Simulation summary

Formula & Space group & Case & Method & Remark & Result & observed \\
\hline
4H-SiC & - & - & M08-SO & - & computed widest gap near the Fermi level 5.683 eV; computed gap between filled and empty levels 5.683 eV & band gap = 3.26 eV (4H, below 5 K) \\
CuAu-type InCuS$_2$ & - & Ru substituting for In (Ru$_{\mathrm{In}}$), site fraction 1/8 & HSEsol & - & computed widest gap near the Fermi level 0.715 eV; computed gap between filled and empty levels 0.715 eV; net spin moment of the cell 1 μB; largest spin moment on one atom 0.599 μB & undoped InCuS2 (chalcopyrite, I-42d): band gap = 1.6 eV (single crystal, optical absorption) \\
ZnCd$_2$S$_2$Se & P1, No. 1 & Hg substituting for Cd (Hg$_{\mathrm{Cd}}$) (site 4 of 4), site fraction 1/8 & PBEsol+D3 & - & computed widest gap near the Fermi level 0.581 eV; computed gap between filled and empty levels 0.581 eV & - \\
YI3 & - & neutral Y vacancy in a sheet, 32-atom cell & HISS & - & computed widest gap near the Fermi level 1.672 eV; largest spin moment on one atom 0.330 μB & - \\
Rb2BaSn2Se4 & C2/m & Sb substituting for Se (6-fold site), 1 in 12 & HSE06 hybrid DFT & - & computed widest gap near the Fermi level 0.787 eV; computed gap between filled and empty levels 0.000 eV & - \\
BiAlO$_4$ & Cmmm, No. 65 & - & HISS & doubtful & computed widest gap near the Fermi level 2.373 eV & - \\
ordered Sc$_{0.5}$In$_{0.375}$Al$_{0.125}$N & Pm, No. 6 & neutral missing N atom (v$_{\mathrm{N}}$) (next to 1 Al and 5 Sc), 32-atom supercell & HSE06 hybrid DFT & - & computed widest gap near the Fermi level 1.192 eV; computed gap between filled and empty levels 0.000 eV & - \\
Al$_4$Ga$_2$InN$_7$ & R3m, No. 160 & neutral missing Al atom (v$_{\mathrm{Al}}$) (site 4 of 4), 42-atom supercell & optB88-vdW & doubtful: the moment doesn't fit the electron count, so bands are partly filled on this k-mesh & computed widest gap near the Fermi level 0.613 eV; computed gap between filled and empty levels 0.000 eV & - \\
MgZrTiO5 & Cmc21 & Sc substituting for Ti, 1 in 6 & GW (G0W0 from HSE06) & - & computed widest gap near the Fermi level 3.105 eV; computed gap between filled and empty levels 2.857 eV & - \\
K2ThSnSe4 & P2/m & neutral Th-on-K antisite (site 2 of 2), 32-atom cell & HSE06 hybrid DFT & - & computed widest gap near the Fermi level 0.879 eV; computed gap between filled and empty levels 0.000 eV & - \\
AlGe$_9$Si$_2$ & P1, No. 1 & pair in the middle configuration & mBEEF & - & computed widest gap near the Fermi level 0.383 eV; computed gap between filled and empty levels 0.000 eV & - \\
CaWO4 & I41/a & Mg substituting for Ca, 25% Mg & r2SCAN meta-GGA & - & computed widest gap near the Fermi level 4.338 eV; computed gap between filled and empty levels 4.338 eV & - \\
Mg2SnGeN4 & Pmn21 & Cu substituting for Mg, 1 in 8 & r2SCAN meta-GGA & - & computed widest gap near the Fermi level 0.632 eV; computed gap between filled and empty levels 0.500 eV & - \\
Cd$_3$O$_2$S & Cc, No. 9 & Zn substituting for Cd (Zn$_{\mathrm{Cd}}$) (next to 3 O), site fraction 1/18 & GW (G0W0 from r2SCAN) & doubtful: the k-mesh, or the interpolation on it, may be too coarse & computed widest gap near the Fermi level 0.378 eV; computed gap between filled and empty levels 0.378 eV & - \\
Al$_4$GaIn$_2$As$_7$ & R3m, No. 160 & neutral Ga self-interstitial (Ga$_{\mathrm{i}}$), 42-atom supercell & HSE06 hybrid DFT & - & computed widest gap near the Fermi level 1.154 eV; computed gap between filled and empty levels 0.000 eV & - \\
TlBa$_2$KI$_6$ & R3, No. 146 & Cs substituting for Ba (Cs$_{\mathrm{Ba}}$) (site 1 of 2), site fraction 1/8 & CAM-B3LYP & - & computed widest gap near the Fermi level 4.091 eV; computed gap between filled and empty levels 3.026 eV; net spin moment of the cell 1 μB; largest spin moment on one atom 0.264 μB & - \\
ordered In$_{0.5}$Ga$_{0.5}$P & P3m1, No. 156 & neutral missing In atom (v$_{\mathrm{In}}$), 36-atom supercell & r2SCAN meta-GGA & doubtful & computed widest gap near the Fermi level 0.941 eV & undoped In0.5Ga0.5P (alloy, F-43m): band gap = 1.9 eV (295 K) \\
MoCuO$_4$ & Cmcm, No. 63 & - & AK13 & - & computed widest gap near the Fermi level 1.288 eV; computed gap between filled and empty levels 0.739 eV & - \\
Pb$_3$SSe$_2$ & C2/c, No. 15 & - & r2SCAN meta-GGA & - & computed widest gap near the Fermi level 0.667 eV; computed gap between filled and empty levels 0.667 eV & - \\
CdSiP2 & I-42d & Fe substituting for Si, 1 in 8 & HSE06 hybrid DFT & - & computed widest gap near the Fermi level 1.254 eV; computed gap between filled and empty levels 1.254 eV & undoped CdSiP2 (chalcopyrite, I-42d): band gap = 2.2 eV (298 K) \\
CsRbH2 & Cmmm & neutral Cs-on-Rb antisite, under +1.2% of biaxial strain in the (110) plane, 32-atom cell & PBEsol0 & - & computed widest gap near the Fermi level 3.995 eV; computed gap between filled and empty levels 3.995 eV & - \\
Sn$_2$CN$_2$O & Pccn, No. 56 & Se substituting for N (Se$_{\mathrm{N}}$), site fraction 1/16 & r2SCAN-L & - & computed widest gap near the Fermi level 0.759 eV; computed gap between filled and empty levels 0.000 eV & - \\
Ag2CdI4 & I-42m & - & HSE06 hybrid DFT & - & computed widest gap near the Fermi level 2.916 eV; computed gap between filled and empty levels 2.916 eV & - \\
ordered InSe$_{0.5}$S$_{0.5}$ & P6$_3$mc, No. 186 & Sn substituting for In (Sn$_{\mathrm{In}}$) (site 1 of 4), site fraction 1/24 & HSE06+D3(BJ) & - & computed widest gap near the Fermi level 0.868 eV; computed gap between filled and empty levels 0.000 eV & - \\
Sr$_3$GeO$_5$ & I4/mcm, No. 140 & In substituting for Ge (In$_{\mathrm{Ge}}$), site fraction 1/4 & HSE06 hybrid DFT & - & computed widest gap near the Fermi level 3.712 eV; computed gap between filled and empty levels 0.000 eV; net spin moment of the cell 1 μB; largest spin moment on one atom 0.250 μB & - \\
Hg$_2$Cd$_4$Mg$_2$AsTe$_7$ & P1, No. 1 & two solute atoms far from each other & r2SCAN meta-GGA & - & computed widest gap near the Fermi level 1.097 eV; computed gap between filled and empty levels 0.000 eV & - \\
GaInS$_3$ & P6$_1$, No. 169 & - & HSE06 hybrid DFT & - & computed widest gap near the Fermi level 3.183 eV; computed gap between filled and empty levels 3.183 eV & band gap = 2.73 eV (imaging spectroscopic ellipsometry) \\
NaRhSe2 & R-3m & neutral Rh-on-Na antisite, 28-atom cell & r2SCAN50 & - & computed widest gap near the Fermi level 3.682 eV; computed gap between filled and empty levels 3.682 eV; net spin moment of the cell 2 μB; largest spin moment on one atom 1.711 μB & - \\
SrCsF$_3$ & P4/mbm, No. 127 & - & GGA-PBEsol & - & computed widest gap near the Fermi level 6.379 eV; computed gap between filled and empty levels 6.379 eV & - \\
Nb$_2$SrBa$_3$O$_9$ & P$\bar{3}$m1, No. 164 & Cl substituting for O (Cl$_{\mathrm{O}}$) (6-fold site), site fraction 1/18 & HSE06 hybrid DFT & - & computed widest gap near the Fermi level 3.841 eV; computed gap between filled and empty levels 0.000 eV & - \\
RhKSe$_2$ & R3m, No. 160 & - & DD-r2SCANH & - & computed widest gap near the Fermi level 1.661 eV; computed gap between filled and empty levels 1.661 eV & - \\
Be$_2$BO$_3$F & R$\bar{3}$c, No. 167 & - & GW (G0W0 from r2SCAN) & - & computed widest gap near the Fermi level 9.230 eV; computed gap between filled and empty levels 9.230 eV & - \\